Compound	Space group	Case	Method	Remark	Result	measured
tetragonal TiZn	No. 123	-	r2SCAN	-	volume 15 Å^3/atom	-
BaLuFe₂O₅	P4/mmm, #123	-	SevenNet-0 (machine-learned potential)	-	G<sub>Hill</sub> 45.39 GPa; VRH-averaged elastic modulus E 120.3 GPa; C11 211.9 GPa; C12 143.7 GPa; C13 59.24 GPa; C33 142.3 GPa	-
hexagonal Hf<sub>12</sub>CrSn<sub>5</sub>C<sub>6</sub>	No. 189	double counting: fixed, bands: r2scan, kelvin: 600	r2SCAN+DMFT at 600 K with a fixed double counting	-	proportion of states on the magnetic ions at the poorer edge of the DMFT band gap, defined as 0 if the gap is absent or set by a broad band 0.00 %	-
orthorhombic RbTlAu<sub>2</sub>S<sub>2</sub>	No. 38	-	r2SCAN+rVV10	-	EFG tensor eigenvalue V<sub>zz</sub> for Rb -5.01 ×10²¹ V/m²; rubidium electric field gradient (EFG) asymmetry parameter 0.86; magnitude of e²qQ/h at the Rb site 16.2 MHz; position of the highest-frequency peak in the rubidium NQR spectrum 9.04 MHz; EFG tensor eigenvalue V<sub>zz</sub> for Tl 12.6 ×10²¹ V/m²	-
cotunnite-type CaH2	Pnma	Fe on Ca's site, in the growth that favours it most	r2SCAN with HSE06 band edges	further charges may be stable	formation energy at the VBM for charge state -2 10.10 eV	-
IrSi (101) on top of rhombohedral LaAlO<sub>3</sub> (11-20)	-	-	r2SCAN+rVV10	this method failed a lab check: work of separation	W<sub>sep</sub> 1.65 J m⁻²	-
hexagonal Mg<sub>3</sub>Pt<sub>3</sub>In<sub>2</sub>	No. 193	-	r2SCAN	-	interband ε<sub>2</sub> at 0.5 eV 131; interband ε<sub>2</sub> at 0.75 eV 72; interband ε<sub>2</sub> at 1 eV 44; interband ε<sub>2</sub> at 1.25 eV 36; interband ε<sub>2</sub> at 1.5 eV 23; interband ε<sub>2</sub> at 2 eV 11	-
hexagonal Na<sub>5</sub>V<sub>3</sub>Cl<sub>12</sub>	No. 189	-	r2SCAN+U	-	formation enthalpy -1.8 eV atom⁻¹	-
Cu2HgSnSe4	Pmn21	holes	r2SCAN + spin-orbit coupling	The undoped crystal's own electrons and holes change the coefficient by 10 μV/K or more up to 10¹⁹ per cm³ at 300 K, up to 10²⁰ at 600 K and up to 10²⁰ at 900 K, and the second set's often at heavier doping and lower temperature too. Those values, of which some even have their sign reversed, hang on the gap, and on giving electrons and holes the same relaxation time. r2SCAN can close a real gap	peak thermoelectric power factor per relaxation time at 300 K 8.6 ×10¹⁰ W/(m K² s); peak thermoelectric power factor per relaxation time at 600 K 24 ×10¹⁰ W/(m K² s); peak thermoelectric power factor per relaxation time at 900 K 35 ×10¹⁰ W/(m K² s)	-
cubic LiNbRhGa	No. 216	-	PBEsol	-	calculated E<sub>g</sub>^dir 1.025 eV	-
tetragonal barium manganese fluoride	No. 140	-	r2SCAN+U	-	energy above the hull (EAH) 81 meV atom⁻¹; density 4.40 g/cm3	BaMnF4 (Cmc21): density = 4.59 g/cm³
orthorhombic C<sub>12</sub>H<sub>17</sub>N<sub>4</sub>O<sub>6</sub>P	No. 31	-	r2SCAN+rVV10	-	electron effective mass along c 1.6 m_e; conduction-band effective mass along b 3.3 m_e	-
rhombohedral FePd<sub>2</sub>Ag	No. 160	-	r2SCAN	-	Fe 3d PDOS per atom integrated over occupied states 6.5; Fe 3d-band center vs. E<sub>F</sub> (occupied states) -3.47 eV; Pd 4d PDOS per atom integrated over occupied states 9.4; Pd 4d-band center vs. E<sub>F</sub> (occupied states) -2.97 eV; Ag 4d PDOS per atom integrated over occupied states 9.9; Ag 4d-band center vs. E<sub>F</sub> (occupied states) -4.75 eV	-
cubic perovskite strontium ferrate(IV)	No. 221	-	r2SCAN	-	calculated energy band gap 0.0 eV	SrFeO3 (Pm-3m): band gap = 0.0 eV (film, ellipsometry)
tetragonal Tl<sub>2</sub>NbOCl<sub>5</sub>	No. 107	-	r2SCAN+rVV10	-	EFG tensor eigenvalue V<sub>zz</sub> for Tl -5.56 ×10²¹ V/m²; thallium electric field gradient (EFG) asymmetry parameter 0.90; EFG tensor eigenvalue V<sub>zz</sub> for Nb -13.3 ×10²¹ V/m²; niobium electric field gradient (EFG) asymmetry parameter 0.00; magnitude of e²qQ/h at the Nb site 103 MHz; position of the highest-frequency peak in the niobium NQR spectrum 17.2 MHz	-
V4CoRu5	P4/mmm	-	r2SCAN	-	volume 13 Å^3/atom	-